Computed values

formula, symmetry, system, theory, remark, result, lab value
NaHf3N4, P63/mmc, -, r2SCAN meta-GGA, -, ΔH_f -1.66 eV/atom, -
(210) BeCd₃Se₄ surface, "P4̄3m, cubic", "terminated by Se over 2 Cd, from the bulk band edges", HSE06 hybrid DFT, -, surface electron affinity χ 4.32 eV, -
Cu₂FeHf, "P1̄, triclinic", -, r2SCAN meta-GGA, -, crystallographic density D_x 10.96 g/cc; energy above the lowest-energy combination of other phases 48 meV atom⁻¹; cohesive energy 4.85 eV/atom; density of states at the Fermi level 0.56 per eV per atom, -
AlHf₄C₂Te, "P6̄m2, hexagonal", "Hf_Al⁰ center, 32-atom simulation cell, with respect to the elemental phases", HSE06 hybrid DFT, doubtful: it includes the strain energy of another functional's geometry, formation energy 1.95 eV, -
Pt₇Ti, "I4/mmm, tetragonal", -, r2SCAN meta-GGA, -, unscreened plasma frequency 4.05 eV; root-mean-square Fermi velocity 3.35 ×10⁵ m/s; ρ·λ 12.0 ×10⁻¹⁶ Ω m²; min. plasma freq. 2.76 eV; maximum plasma frequency 4.55 eV; ρ_0λ along the best axis 9.81 ×10⁻¹⁶ Ω m², -
BiMn2O6, P-31m, -, HSE06 hybrid DFT, -, calculated VBM–CBM gap 0.96 eV, -
Sc₅Si₂Bi, "I4/mcm, tetragonal", -, r2SCAN meta-GGA, -, average Bader charge of Sc 1.28 e; average Bader charge of Si -2.14 e; average Bader charge of Bi -2.13 e, -
Cu₃Ti₂, "C2/m, monoclinic", -, HSEsol, -, mean density of states in a window of roughly ±0.2 eV centred on E_F 0.395 states/eV per atom, -
Be2PN3, Cmc21, "interstitial Be, in the growth that favours it most", r2SCAN with HSE06 band edges, -, defect formation enthalpy with the Fermi energy at midgap 4.11 eV, -
beta-lithium phosphate, -, -, r2SCAN shifted to the HSE06 gap, -, long-wavelength refractive index 1.56; electronic dielectric constant 2.43; refractive index at 589 nm 1.57; birefringence Δn at long wavelengths 0.003; double refraction for 589 nm light 0.003; constringence 87, "refractive index 1.553 (at 589 nm, least principal value, optical mineralogy)"
PtTlH₂Cl₈, "C2/m, monoclinic", -, r2SCAN+rVV10, -, nearest-neighbour bond length d(H–Cl) 1.35 Å; nearest-neighbour bond length d(Pt–Cl) 2.32 Å; nearest-neighbour bond length d(Tl–Cl) 2.81 Å, -
Ti₂ZrBa₃O₉, "P3̄m1, trigonal", -, GW (G0W0@HSE06), -, calculated direct band gap 4.180 eV, -
InAsS₃, "Cmc2₁, orthorhombic", -, r2SCAN+rVV10, -, electron affinity of the monolayer 4.72 eV; layer thickness z_max − z_min from atomic coordinates 6.36 Å; interlayer distance in the bulk crystal 9.36 Å; minimum interlayer atom–atom distance 3.63 Å, -
AlCsP₂Se₄S₃, "C2, monoclinic", -, r2SCAN+rVV10, -, nearest-neighbour bond length d(P–S) 2.03 Å; nearest-neighbour bond length d(P–Se) 2.18 Å; nearest-neighbour bond length d(Al–S) 2.40 Å; nearest-neighbour bond length d(Cs–S) 3.47 Å, -
amorphous GeO2, -, La on Ge's site, HSE06 hybrid DFT, this method missed its lab check; a learned potential made the glass, site-to-site standard deviation of the vertical transition level (0 → -1) relative to the valence band maximum 0.45 eV; site-to-site standard deviation of the vertical transition level (-1 → 0) relative to the valence band maximum 0.28 eV, -
GaFeCs₂S₄, "C2, monoclinic", -, r2SCAN+rVV10 shifted to the HSE06 gap, -, absorption threshold for vertical transitions at α = 1 μm⁻¹ 3.00 eV; calculated offset of the absorption onset above the band gap 0.04 eV; absorption threshold for vertical transitions at α = 10 μm⁻¹ 3.40 eV; α at 589 nm (direct transitions only) 0.00 per μm; photovoltaic efficiency limit of a 0.5 μm film from direct optical transitions 4.3 %, -
Zn₂Ni₉Mn, "P4/mmm, tetragonal", -, r2SCAN meta-GGA, -, unscreened plasma frequency 4.94 eV; root-mean-square Fermi velocity 3.91 ×10⁵ m/s; ρ·λ 9.25 ×10⁻¹⁶ Ω m²; min. plasma freq. 4.74 eV; maximum plasma frequency 5.04 eV; ρ_0λ along the best axis 8.70 ×10⁻¹⁶ Ω m², -
SnAgLa₂Se₅, "Cmc2₁, orthorhombic", Mössbauer hyperfine parameters of 119Sn, r2SCAN+rVV10, -, Sn IS vs. CaSnO₃ or SnO₂ 2.94 mm/s; Mössbauer quadrupole splitting of tin 0.41 mm/s; electric field gradient (EFG) V_zz at tin nuclei -4.91 ×10²¹ V/m²; asymmetry parameter η of the Sn EFG tensor 0.03, -
Al₂Sr₅F₁₆, "Ccce, orthorhombic", -, r2SCAN shifted to the HSE06 gap, -, long-wavelength refractive index 1.43; electronic dielectric constant 2.06; refractive index at 589 nm 1.44; birefringence Δn at long wavelengths 0.006; double refraction for 589 nm light 0.006; constringence 120, -
MnHf₆Se₂, "P6̄2m, hexagonal", -, r2SCAN + spin-orbit coupling, -, magnetocrystalline anisotropy constant -1.94 MJ/m³; magnetocrystalline anisotropy energy -2.1 meV per magnetic atom; spin magnetisation 0.13 T, -
TiMgNaCl₆, "C2/c, monoclinic", -, r2SCAN+U, -, electron effective mass m* 9.30 m_0, -
Zr2InZn, P4/mmm, -, PET-OMAD-S (machine-learned potential), -, frequency of the lowest Γ-point optical mode (negative values denote imaginary frequencies) 100.2 cm^-1, -
Al₃NiPtRh, "P3m1, trigonal", -, r2SCAN meta-GGA, -, ρλ figure of merit for c-axis transport 8.450 10⁻¹⁶ Ω m², -
VCuK₂Te₄, "Fddd, orthorhombic", -, r2SCAN+rVV10, -, average Bader charge of K 0.82 e; average Bader charge of Cu 0.18 e; average Bader charge of V 1.15 e; average Bader charge of Te -0.74 e, -
WBa₃O₅Cl₂, "Cmcm, orthorhombic", -, r2SCAN + spin-orbit coupling, -, SOC-corrected r2SCAN band gap 4.04 eV, -
In2SnSe, I-42d, "(110) surface, ending in In2SnSe over In2SnSe", r2SCAN+rVV10, -, direction-averaged surface stress (tensile positive) 0.6 N/m, -
MoZrPdSe₆, "Cm, monoclinic", "2D form, thickness 1 layer", r2SCAN meta-GGA, doubtful, work function φ 5.65 eV, -
MoTa₅N₆, "Imm2, orthorhombic", -, PET-MAD-S 1.6 (machine-learned potential), -, B_0 289 GPa, -
Tl₃KRb₂Cl₆, "C2/m, monoclinic", -, r2SCAN+rVV10, -, root-mean-square displacement of rubidium atoms along a at 298 K 0.180 Å; root-mean-square displacement of rubidium atoms along b at 298 K 0.161 Å; root-mean-square displacement of rubidium along the c axis at 298 K 0.172 Å; root-mean-square displacement of potassium atoms along a at 298 K 0.170 Å; root-mean-square displacement of potassium atoms along b at 298 K 0.164 Å; root-mean-square displacement of potassium along the c axis at 298 K 0.175 Å, -
InYBaO₄, "P2₁/c, monoclinic", -, r2SCAN meta-GGA, -, elastic stiffness constant C46 -3.7 GPa, -
SnPd₄Sc₃, "P4/mmm, tetragonal", -, r2SCAN meta-GGA, -, unscreened Drude ħω_p 4.57 eV; smallest principal Drude plasma energy ħω_p 3.98 eV; lowest plasmon frequency 11.86 eV; localised surface plasmon Q factor (−ε_1/ε_2) for 633 nm light 0.42; absorptance averaged over the solar spectrum in the opaque limit 43 %; luminous transmittance of a 10 nm thick film 46 %, -
ZnAu₂SiS₄, "I4̄, tetragonal", -, MACE-MPA-0 (machine-learned potential), -, frequency of the lowest Γ-point optical mode (negative values denote imaginary frequencies) -29.49 cm^-1, -